formula	space group	theory	average volume per atom [Å3/atom]	measured
Zn₁₇Y₂	No. 166	r2SCAN	15.4	volume = 16.07 Å³/atom (diffraction)